Computed values

crystal  space group  system  method  remark  result  expt.
Sr2PtSbN  P4/mmm  -  r2SCAN+rVV10  -  width of hyperbolic range 2.23 eV; mean interband ε2 from 800 to 2500 nm 4.6  -
La6GeBi2Te3  C2/m  -  r2SCAN+rVV10  metallic, and in good metals electrons carry most of the heat  bulk over shear modulus 1.79; longitudinal sound speed 3.79 km/s; transverse sound speed 2.14 km/s; mean sound speed 2.39 km/s; Debye temperature 219 K; minimum lattice thermal conductivity 0.43 W/(m K)  -
Pt5CuP  P4/mmm  -  r²SCAN  -  density 17.07 g/cm³; mean distance to the nearest neighbour 2.516 Å; lattice constant a 3.874 Å; lattice constant c 6.933 Å; mean distance from the Cu site to its 12 nearest neighbours 2.772 Å  -
BaZn3  R-3m  -  r²SCAN  -  shear modulus 17.9 GPa; Young's modulus 47.2 GPa; Poisson ratio 0.32; density 5.67 g/cm³; hydrostatic bulk modulus 42.7 GPa; universal anisotropy index 7.4  -
ilmenite-type MgGeO3  -  -0.5% [0001] uniaxial strain  PET-OMat-S (machine-learned potential)  -  energy relative to the unstrained cell 0.182 meV/atom; uniaxial stress, positive in tension -1.174 GPa  -
LiTiRhGe  F-43m  -  GGA-PBEsol  -  electron effective mass 0.78 m_e  -
bromoform (CHBr3)  P63  at 1.5 GPa  HSE06+D3  -  calculated smallest direct gap 5.072 eV  -
Sc3Rh2IrSn3  P-62m  -  r²SCAN  -  resistivity times mean free path along worst axis 19.7 ×10⁻¹⁶ Ω m²  -
ordered MgTe0.75S0.25  Pmm2  -  r2SCAN+rVV10 and r2SCAN  signs depend on the cell's orientation  piezoelectric stress coefficient (e15) 0.18 C/m²; piezoelectric stress coefficient (e24) -0.19 C/m²; piezoelectric stress coefficient (e31) 0.18 C/m²; piezoelectric stress coefficient (e32) -0.19 C/m²; piezoelectric stress coefficient (e33) -0.01 C/m²  -
KCN  R3m  -  r²SCAN  -  bulk modulus 21 GPa  KCN (NaCl type, Fm-3m): bulk modulus = 14.3 GPa
beta-Y2Si2O7  C2/m  temperature: 300  HSE  -  lattice thermal conductivity along c at 300 K by the Boltzmann equation in HSE06 9.54 W/(m K)  thermal conductivity = 5.4 W/(m K) (295 K)
NiGa2Se4  P-3m1  -  r²SCAN  -  density 5.24 g/cm³; energy above competing phases -17 meV/atom; cohesive energy 3.54 eV/atom  -
6R-TaSe2  R3m  -  rVV10  -  density of states within about 0.4 eV of the Fermi level 0.579 states/eV per atom  -
Ca5TiN4F2  Amm2  -  r²SCAN  -  electron Frohlich coupling 1.67; electron polaron binding 109 meV; electron polaron mass 0.96 m_e; mean longitudinal polar phonon 64 meV  -
B5H9  I4mm  -  r2SCAN+rVV10  -  electron density of states mass 1.4 m_e; effective density of conduction states at 300 K 4.4e+19 per cm³; distance to the next conduction band 0.99 eV; hole mass 3.4 m_e; hole density of states mass 5.9 m_e; effective density of valence states at 300 K 3.6e+20 per cm³  -
In3UCl7  Cm  -  r2SCAN+U  -  effective density of valence states at 300 K 1.3e+19 per cm³; distance to the next valence band of its spin 0.37 eV; distance to the valence top of the other spin 0.19 eV  -
Li3LaAs2  P-3m1  -  GGA-PBEsol  without LO-TO splitting  highest zone-center phonon 419 cm-1  -
Ba2SrGa  P4/mmm  -  r²SCAN  -  cohesive energy 2.40 eV/atom; density 3.81 g/cm³  -
L12 VRh3  -  -  r²SCAN  metallic, and in good metals electrons carry most of the heat  electronic thermal conductivity by Wiedemann Franz at 300 K 70 W/(m K); bulk over shear modulus 1.64; longitudinal sound speed 6.76 km/s; transverse sound speed 3.92 km/s; mean sound speed 4.35 km/s; Debye temperature 544 K; minimum lattice thermal conductivity 1.4 W/(m K)  -
Ba2GeSe4  P2_1/m  -  r2SCAN+rVV10  -  rms displacement along one axis at 298 K (Ba) 0.128 Å; rms displacement along one axis at 298 K (Ge) 0.110 Å; rms displacement along one axis at 298 K (Se) 0.133 Å  -
Mo0.25W0.75Se2 on HfS2  -  -  HSE06 with r2SCAN's spin-orbit shift  -  calculated lower sheet's gap 2.007 eV; calculated upper sheet's gap 1.741 eV  -
Nb3N(010) surface  Pnma  -  LDA  -  work function 4.0 eV  -
Cu2ZnIn2S5  Cm  -  r²SCAN  -  electron Frohlich coupling 0.225; electron polaron binding 7.9 meV; electron polaron mass 0.11 m_e; hole Frohlich coupling 0.716; hole polaron binding 25 meV; hole polaron mass 0.93 m_e  -
Ru3Co2Al5  P2/m  -  r2SCAN+rVV10  -  formation energy -0.6 eV/atom  -
VMo2Al  Ama2  -  r²SCAN  -  mean Bader charge (V) 0.64 e; mean Bader charge (Mo) -0.71 e; mean Bader charge (Al) 0.79 e  -
InSiTe glass (atomic ratio In:Si:Te = 13:20:67)  -  -  r2SCAN+rVV10  a learned potential made the glass  harmonic heat capacity (100 K) 0.171 J/(g K); harmonic heat capacity (150 K) 0.196 J/(g K); harmonic heat capacity (200 K) 0.210 J/(g K); harmonic heat capacity (250 K) 0.217 J/(g K); harmonic heat capacity (300 K) 0.222 J/(g K); harmonic heat capacity (400 K) 0.228 J/(g K)  -
Ta8Ag(100) surface  I4/mmm  slab thickness = 9.6 Å  EAM (force field)  -  surface energy 2.6 J/m2  -
L11 PtCu  R-3m  (11-20) plane strained biaxially by +4.5%  optB88-vdW  -  density of states within about 0.2 eV of the Fermi level 0.492 states/eV per atom; mean Fermi velocity 6.900 10⁵ m/s; energy relative to the unstrained cell 54.32 meV/atom; mean in-plane stress, positive in tension 12.71 GPa  -
Cs2AuMnBr6(100) surface  I4/mmm  slab thickness = 11.6 Å  HSE  -  surface energy 0.1 J/m2  -
FeNi2Pt  I4/mmm  -  r²SCAN  -  states at Fermi level with spin-orbit coupling 0.86 per eV per atom; cohesive energy with spin-orbit coupling 4.91 eV/atom  -
SbSeI  Pnma  on the r2SCAN+rVV10 structure  evGW0  -  calculated band gap 2.3 eV  optical gap = 1.66 eV (single crystal, 300 K, optical transmission)
α-CdP2  -  (100) plane strained biaxially by -1%  PET-MAD-S 1.6 (machine-learned potential)  -  volume 23 Å³/atom  unstrained CdP2 (Pna21): volume = 23.07 Å³/atom (diffraction)